Calculated properties

When V3Hf (space group #129) is calculated with DFT-PBEsol, the V/N is 15.0 Å^3/atom.

We ran DFT-r2SCAN on dimolybdenum trioxide (space group #11) and found that its V/N is 10.8 Å^3/atom.

We ran PET-OMat-S (machine-learned potential) on Sn4Ga2Pt2SrBa (space group #38) and found that its V/N is 25.4 Å^3/atom.

When VCr2S4 (space group #8) is calculated with DFT-r2SCAN, the V/N is 16.6 Å^3/atom.

We ran r2SCAN+U+rVV10 on cesium hexachlorotitanate(III) (space group #15) and found that its V/N is 32.1 Å^3/atom.

We ran DFT-r2SCAN on SnPdCa (space group #129) and found that its V/N is 24.5 Å^3/atom.

When AlSr16Ge7O32 (space group #1) is calculated with r2SCANh, the V/N is 14.8 Å^3/atom.

As measured, Y2C (R-3m) has a volume of 22.71 Å³/atom (diffraction). We ran r2SCAN+rVV10 on anti-CdCl2-type yttrium hypocarbide (nonmagnetic calculation) and found that its V/N is 22.9 Å^3/atom.